Calculated properties

According to DD-RSH-CAM, Mn substituting for Ti in Ruddlesden-Popper Sr2TiO4 (I4/mmm) (1 in 5) has a calculated largest Eg near the Fermi energy of 4.927 eV, a calculated gap between the highest occupied and lowest unoccupied levels of 4.927 eV and a total spin magnetic moment of the cell of 3 Bohr magnetons. Experiment gives undoped Sr2TiO4 (I4/mmm) a band gap of 3.52 eV (powder, 295 K, diffuse reflectance).
At the CAM-B3LYP level, a Ni_Si center in tetragonal silicon disulfide (1 out of 8) (remark: doubtful) shows a calculated largest Eg near the Fermi energy of 3.659 eV.
At the HSE06 level, a Zr_Ta center in orthorhombic tantala (Pmmn, No. 59) (dopant: Zr, 12.5%) shows a calculated largest Eg near the Fermi energy of 2.914 eV, a calculated gap between the highest occupied and lowest unoccupied levels of 0.305 eV, a total spin magnetic moment of the cell of 1 Bohr magnetons and a largest on-site spin moment of 0.366 Bohr magnetons. When undoped Ta2O5 (phase not stated) is measured, the band gap is 4.2 eV (300 K).
According to r²SCANh, brownmillerite barium indate has a calculated largest Eg near the Fermi energy of 2.183 eV and a calculated gap between the highest occupied and lowest unoccupied levels of 2.183 eV. In the lab, Ba2In2O5 (Ima2) shows an optical gap of 2.94 eV (at an unstated temperature, by diffuse reflectance spectroscopy, on a polycrystal).
According to r²SCAN+rVV10, a Co_In center in spinel cadmium indate (Fd-3m, No. 227) (1 out of 8) has a calculated largest Eg near the Fermi energy of 0.760 eV and a calculated gap between the highest occupied and lowest unoccupied levels of 0.760 eV.
According to r²SCAN+D4, a neutral N interstitial in Ga4NPAs2 (P-4m2) (32-atom cell) has a calculated largest Eg near the Fermi energy of 0.481 eV and a calculated gap between the highest occupied and lowest unoccupied levels of 0.481 eV.
According to HSE06, In2AlF5 (C2/c) has a calculated largest Eg near the Fermi energy of 2.989 eV and a calculated gap between the highest occupied and lowest unoccupied levels of 2.989 eV.
At the HSE06 level, I substituting for Br in Sr3AsClBr2 (P4/mmm) (1 in 8) shows a calculated largest Eg near the Fermi energy of 2.247 eV and a calculated gap between the highest occupied and lowest unoccupied levels of 2.247 eV.
According to SOGGA11-X, cubic Al4InCuO8 (F-43m, No. 216) (remark: doubtful) has a calculated largest Eg near the Fermi energy of 3.985 eV.
At the r2SCAN level, a F_Cl center (3-fold site) in rhombohedral Mn3Na2Cl8 (R-3m, No. 166) (1 out of 16) shows a calculated largest Eg near the Fermi energy of 3.035 eV and a calculated gap between the highest occupied and lowest unoccupied levels of 3.035 eV.
At the HSE06 level, a neutral V_N center (site 5 of 5) in orthorhombic ordered Sc0.875In0.125N (Pmmm, No. 47) (32-atom supercell) shows a calculated largest Eg near the Fermi energy of 0.575 eV and a calculated gap between the highest occupied and lowest unoccupied levels of 0.000 eV.
According to HSE06, SnGe5S3Te3 (P1) has a calculated largest Eg near the Fermi energy of 0.707 eV and a calculated gap between the highest occupied and lowest unoccupied levels of 0.707 eV.